Simulation summary

Rh2LiGe [No. 225] was studied in PBEsol, where its ωln equals 19.6 meV and its λ × mean-squared phonon energy equals 72 meV².
Within r²SCAN, Co7Mn2Se8 [I-4m2] is found to have a crystal density of 5.47 g/cm³ and a cohesive energy of the solid of 3.81 eV/atom.
rock-salt SrS was studied in an independent-particle absorption spectrum (r2SCAN, shifted to HSE06's gap), where its Δn(589 nm) equals 0.000, its real refractive index (589 nm) equals 2.14 and its calculated absorption onset offset E_onset − Eg equals 0.52 eV. In the lab, it shows a refractive index of 2.107 (at 589 nm, tabulated sodium D-line value).
Within PBEsol+DMFT at 600 K with a fixed double counting, paramagnetic, MgNi8 [I4/mmm] (double counting: fixed, kelvin: 600) is found to have a DMFT bandgap Eg in the PM phase of 0.0 eV, an effective mass enhancement from dynamical mean-field theory of 2.0, a coefficient of the T-linear electronic heat capacity per formula unit in DMFT of 101.6 mJ/(mol K²), a largest long-lived local moment along one axis in paramagnetic DMFT of 0.3 Bohr magnetons and a max. local √⟨m_z²⟩ (DMFT) of 1.02 Bohr magnetons.
Within r2SCAN+rVV10, HgTi2Si2N5 [P-3m1] is found to have a Fermi-level density of states of 0.15 per eV per atom.
Al3SbAs2 [No. 156] was studied in PBE+SOC, where its calculated direct band gap equals 0.493 eV.
Within PBE+D3(BJ), GaIn3TeSe3 [No. 156] is found to have a mean atomic volume of 29.6 A^3/atom.
Within r2SCAN with the coupling to phonons, NbSiAs [P4/nmm] is found to have a linear specific heat coefficient at the r2SCAN level of 1.23 mJ/(mol K²).
Ga2O3 with 10^15 magnesium dopant atoms per cubic centimetre, synthesized at 1080 °C with the anion share set to 0.94 was studied in HSE (33% exact exchange) with charged-cell correction, where its acceptor energy level equals 1.25 eV.
Within PBEsol, wurtzite AlN [P63mc] (-1.5% biaxial strain in the (0001) plane) is found to have a lowest zone-centre optic mode frequency (negative when imaginary) of 228.9 1/cm, a lattice thermal conductivity (κxx + κyy + κzz)/3 at 300 K of 342.5 W/m-K, a lattice thermal conductivity perpendicular to the c axis at 300 K of 355.6 W/m-K, a lattice thermal conductivity κL along c at 300 K of 316.4 W/m-K and an average lattice thermal conductivity of the isotopically pure crystal at 300 K of 343.0 W/m-K. As measured, unstrained AlN (P63mc) has a thermal conductivity of 285 W/(m K) (295 K), a thermal conductivity of 260 W/(m K) (ceramic, >99.8% purity) and a thermal conductivity of 180 W/(m K) (substrate ceramic).
diamond cubic Sn (at a pressure of 0.5 GPa) was studied in PBEsol, where its density of electronic states g(E) within roughly 0.2 eV on either side of the Fermi level equals 0.066 states/eV per atom.
Hg3AsS4Br [No. 186] was studied in DD-r2SCANH with spin-orbit coupling, where its DD-r²SCANH direct–fundamental gap difference Eg,dir − Eg equals 0.23 eV.